Simulation summary

r2SCAN predicts that Sc6CaSe8 in Fm-3m, no. 225 (remark: metallic, and in good metals electrons carry most of the heat) has a bulk/shear modulus ratio of 1.50, a longitudinal sound velocity vL of 5.46 km s⁻¹, a vt of 3.24 km s⁻¹, a vm of 3.59 km s⁻¹, a θ_Debye of 382 K and a minimum lattice thermal conductivity of 0.85 W/mK.
r2SCAN gives Ca2TiO9P2 in Cc, no. 9 a r²SCAN bandgap excluding SOC of 3.35 eV.
HSE06 gives amorphous Si68Sc26Ta6 oxynitride with 27% N (remark: a learned potential made the glass) a computed energy gap including band tails of 4.234 eV.
r2SCAN predicts that Fe3Sr2O3S2 in Pbam, no. 55 has a root-mean-square displacement of strontium atoms along a at 298 K of 0.097 angstrom, a root-mean-square displacement of strontium atoms along b at 298 K of 0.086 angstrom, a root mean square atomic displacement (Sr, ∥ c, 298 K) of 0.084 angstrom, a root-mean-square displacement of iron atoms along a at 298 K of 0.098 angstrom, a root-mean-square displacement of iron atoms along b at 298 K of 0.127 angstrom and a root mean square atomic displacement (Fe, ∥ c, 298 K) of 0.090 angstrom.
r2SCAN gives Ga2RhLaSi in Imm2, no. 44 a resistivity–mean free path product along the worst axis of 19.8 ×10⁻¹⁶ Ω m².
HSE06 predicts that CuYTe2 in P3m1, no. 156 has a computed energy gap of 1.1 eV. Experimentally, CuYTe2 (low-temperature trigonal, P-3m1) has a band gap of 0.6 eV (ceramic).
r2SCAN predicts that Nb2SiO5 in C2/m has a formation enthalpy of -2.7 eV/atom.
r2SCAN+rVV10 gives UK2Cl8 in C2/m, no. 12 a minimum uranium–chlorine bond distance d_min of 2.45 angstrom and a minimum potassium–chlorine bond distance d_min of 3.05 angstrom.
r2SCAN+rVV10 shifted to the HSE06 gap predicts that CdS in P4_2/mnm, no. 136 has a computed absorption onset relative to the band gap of 0.02 eV, a direct optical absorption onset E_onset at 10 μm⁻¹ of 3.52 eV, an absorption coefficient at 589 nm from direct transitions of 0.00 per μm and a theoretical maximum power conversion efficiency of a 0.5 μm thick solar cell from direct absorption of 15.3 %.
r2SCAN+rVV10 predicts that Y8Si3Te4S in R-3m, no. 166 has an average Bader charge of Y of 1.72 e, an average Bader charge of Si of -2.17 e, an average Bader charge of Te of -1.41 e and an average Bader charge of S of -1.60 e.
HSE06 gives Hg2SnCdSe4 in Pmn2_1, no. 31 an a of 8.769 angstrom, a lattice parameter b of 7.570 angstrom, a lattice constant c of 7.547 angstrom, a D_calc of 6.286 g/cm3, a mean nearest-neighbour (NN) spacing of 2.686 angstrom and a shortest interatomic distance d_min of 2.652 angstrom.
r2SCAN+U gives CrOF3 in P4_1, no. 76 a Curie temperature of 16 K, a T_ord (mean field) of 22 K, a θCW of 22 K, a magnon bandwidth of 22 meV, a magnon stiffness constant D of 31 meV Å² and an exchange stiffness coefficient of 0.21 pJ/m.
LDA gives Sn4CSi3 in Amm2, no. 38 ((001) in-plane biaxial strain of +1%) a computed energy gap of 0.0 eV.
r2SCAN gives SnCuSm in P6_3mc, no. 186 a DOS at EF with SOC of 0.13 per eV per atom.
r2SCAN gives MnY2S4 in Fd-3m, no. 227 (T/K = 600) a 50% quantile of the κL-weighted phonon frequency distribution for a 100 nm grain size of 54 cm^-1 and a 90% quantile of the κL-weighted phonon frequency distribution for a 100 nm grain size of 136 cm^-1.
r2SCAN+SOC predicts that ZnCo2V2 in P4/mbm, no. 127 has an orbital magnetic moment of vanadium with spins along c of 0.004 μ_B and an orbital moment per V atom (M ∥ a) of 0.001 μ_B.